tetragonal MnSbF4 (space group I41/amd) by r2SCAN+U => calculated E_gap 0.9 eV
tetragonal MnCoTeO6 (space group P42nm) by r2SCAN+U => local magnetic moment on Co 2.53 μ_B, local magnetic moment on Mn 2.81 μ_B
tetragonal PbRuBa2S6 (space group P4/mmm), at p = 4 GPa by GGA-PBEsol => net spin moment 0.3 μB per atom
tetragonal CoSb2O6 (space group P42/mnm) by BLYP => Co spin moment 2.50 μ_B [measured: ordered moment = 3.3 μB (for Co, give or take 0.2, extrapolated to 0 K, by neutron diffraction)]
monoclinic Zn2Cd2Se3Te (space group C2), under biaxial strain of +1% in the (001) plane by HSE => CBM effective mass 0.11 m_e
monoclinic TlNa2KBr4 (space group P2/m) by HSE06+BSE => 589 nm refractive index with excitonic contributions included 2.102
orthorhombic BiCa3P (space group Pnma) by r2SCAN+rVV10 => bulk elastic modulus 41 GPa
WTe2 (space group R3m) by r2SCAN+rVV10 => maximum phonon frequency 247 cm-1, highest zone-center longitudinal optical phonon frequency 246 cm-1, phonon band centre 145 cm-1, Debye temp. (from avg. phonon frequency) 278 K, maximum phonon gap 16 cm-1, ZPE 27.0 meV per atom [measured: WTe2 (Pmn21): Debye temperature = 134 K (from the heat capacity)]